Computed values

Ga$_3$ZnCa$_2$ in Cm | r2SCAN | interband ε2 (0.5 eV) 20 | interband ε2 (0.75 eV) 20 | interband ε2 (1 eV) 31 | interband ε2 (1.25 eV) 19 | interband ε2 (1.5 eV) 19 | interband ε2 (2 eV) 25
OsSm$_2$LiO$_6$(010) in P2$_1$/c, outermost layer O, subsurface O | r2SCAN (remark: 4f levels left out) | calculated gap at face 0.70 eV
In$_5$Te$_6$ in C2/m, -4.5% biaxial strain in the (010) plane | PET-OMAD-S (machine-learned potential) | volume 28.4 Å³/atom
Mn5Pd4Pt in Pmmm | r2SCAN | mean Bader charge (Mn) 0.81 e | mean Bader charge (Pd) -0.75 e | mean Bader charge (Pt) -1.06 e
HfAg$_2$KF$_8$ in P$\bar{1}$ | r2SCAN | electron mass (at 13° from [101]) 13 m_e | electron mass (at 13° from the normal to the ac plane) 44 m_e
Sn$_3$PtPd$_{12}$ in P4/mmm | r2SCAN | permittivity at 633 nm (ε1) -7.5 | permittivity at 633 nm (ε2) 24
Ag3Sn2Si3P6 in I-43m, at 600 K | r2SCAN | median free path (heat carriers) 7.2 nm | median speed (heat carriers) 1.8 km/s | median lifetime (heat carriers) 3.6 ps
PdRbPSe$_4$ in I4/mcm | r²SCAN+rVV10 shifted to the HSE06 gap | refractive index at 589 nm (across c) 2.20 | refractive index at 589 nm (along c) 2.90
Bi2MnRhO8 in Cmmm | r2SCAN | elastic constant (C44) 68.2 GPa | elastic constant (C55) 87.3 GPa
Zn$_5$AgZr$_4$ in P4/mmm | r2SCAN | field gradient Vzz (Ag) -5.48 ×10²¹ V/m² | field gradient's asymmetry (Ag) 0.00
Al$_2$Zn$_3$Ca in P6/mmm | r2SCAN | volume 17.9 Å³/atom
InAgTeS(101) in I2$_1$2$_1$2$_1$, outermost layer Ag, subsurface S, from the bulk band edges | HSE06 | surface electron affinity 4.66 eV
MoRh$_2$O$_6$ in P4$_2$/mnm | HSE06 + SOC | undoped Seebeck coefficient (a, 600 K) -323 μV/K | undoped Seebeck coefficient (a, 900 K) -255 μV/K | undoped Seebeck coefficient (c, 600 K) -103 μV/K | undoped Seebeck coefficient (c, 900 K) -76 μV/K
YRu4P12 in Im-3 | r2SCAN | phonon energy below which half of the resistivity at 77 K lies 19 meV
InCuSiGeO$_6$ in R3 | SevenNet-0 (machine-learned potential) | shear modulus (Hill average) 80.56 GPa | Young's modulus (Hill average) 204.5 GPa | elastic constant C11 309.0 GPa | elastic constant C12 136.9 GPa | elastic constant C13 70.82 GPa | elastic constant C33 204.7 GPa
Al$_2$InNAs$_2$ in Cm | PET-OMat-S (machine-learned potential) (remark: without LO-TO splitting) | top optical phonon 619 cm-1
In5GaN5As in Cm | PBEsol | density of states within about 0.4 eV of the Fermi level 0.077 states/eV per atom
Co$_6$LiGe$_6$ in P6/mmm | r2SCAN | energy above hull 20 meV/atom | cohesive energy 4.21 eV/atom | density 8.06 g/cm³; vs measured: density = 7.67 g/cm³
α-Zr$_2$O$_9$P$_2$ | r2SCAN | highest phonon frequency 1255 cm-1 | highest longitudinal phonon frequency at gamma 1255 cm-1 | mean phonon frequency 484 cm-1 | Debye temperature of the mean phonon frequency 928 K | widest phonon gap 243 cm-1 | zero point energy 90.0 meV/atom
Al$_4$Nb$_3$Ti in Pmn2$_1$ | r2SCAN | plasma frequency 2.10 eV | rms Fermi velocity 2.15 ×10⁵ m/s | resistivity times mean free path 25.9 ×10⁻¹⁶ Ω m² | lowest plasma frequency 1.67 eV | highest plasma frequency 2.48 eV | resistivity times mean free path along best axis 19.7 ×10⁻¹⁶ Ω m²
PbCaSr in Pnma | r2SCAN | volume 35.7 Å³/atom; vs measured: volume = 35.84 Å³/atom (diffraction)
AgSrBr$_2$Cl in P2$_1$/m | r²SCAN+rVV10 | electron density of states mass 0.37 m_e | effective density of conduction states at 300 K 5.7e+18 per cm³ | distance to the next conduction band 1.36 eV | hole mass 2.1 m_e | hole density of states mass 4.0 m_e | effective density of valence states at 300 K 2e+20 per cm³
Mg$_{0.489}$Zn$_{0.511}$Se in F$\bar{4}$3m, random alloy | HSE06 | calculated band gap with spin-orbit coupling 2.85 eV | calculated gap bowing 0.38 eV
La$_4$CNCl$_2$ in P2/m | r2SCAN | unscreened plasma energy of free electrons 3.08 eV | least unscreened plasma energy over polarisations 1.03 eV | lowest plasmon 10.91 eV | plasmonic quality −ε1/ε2 at 633 nm 0.15 | sunlight absorbed by an opaque piece 56 % | daylight through a 10 nm film 70 %